Simulation summary

beta-BiF₃, ε_biax = -3% in the (001) plane by HSE06@PBE → calculated bandgap 5.85 eV
LiCo6Si4P2 in P6/mmm by GGA-PBE → formation energy from the elements -0.51 eV per atom
AlB2-type ScB2 in P6/mmm by revPBE → volume 10.2 Å³ per atom; vs measured: volume 10.08 Å³/atom (diffraction)
GaAlCdS₄ in I4̄, ε_biax = -3% in the (110) plane by GGA-PBE → electron effective mass m* 0.26 mₑ
Ta₂Ru₃Ti in P3̄m1 by MACE-MPA-0 (machine-learned potential) → formation energy from the elements -0.47 eV per atom
PaO in Pm-3m by r²SCAN (remark: the magnetic order is undecided) → maximum local magnetic moment 0.41 μ_B, magnetization 0.24 T, magnitude of the spin polarization at the Fermi level 4 %, lowest energy among non-FM spin configurations, referenced to FM 2.1 meV per magnetic atom
WC-type MoC by GGA-PBEsol → ρ(300 K) 7.7 micro-ohm cm; vs measured: MoC (hexagonal): resistivity 50 μΩ cm
AuCu3-type UGe₃ by GGA-PBE → magnetization M 0.00 μB per atom
MnLiGe₂O₆ in Pmna by r²SCAN+U+rVV10 → D_calc 4.52 g/cm3
Rb₂Te₇ in P4/m by r²SCAN+rVV10 → D_calc 4.62 g/cm3, E_compound − E_competing phases 130 meV atom⁻¹, cohesive energy 2.50 eV per atom, electronic density of states at the Fermi level N(EF) 0.55 per eV per atom
AlAg₂Ti in P4mm by r²SCAN → lowest optical-branch frequency at the BZ center (negative for an imaginary mode) 87.79 1/cm, e-ph resistivity at room temperature (I ∥ ab) 15.63 micro-ohm cm, c-axis resistivity due to electron-phonon scattering at room temperature 18.92 micro-ohm cm, electron-phonon coupling parameter 0.302, electron mean free path (EMFP) at room temperature 8.289 nm
HoB₂C₂ in P4/mbm by r²SCAN (remark: 4f moments left out) → magnetization M 0.00 μB per atom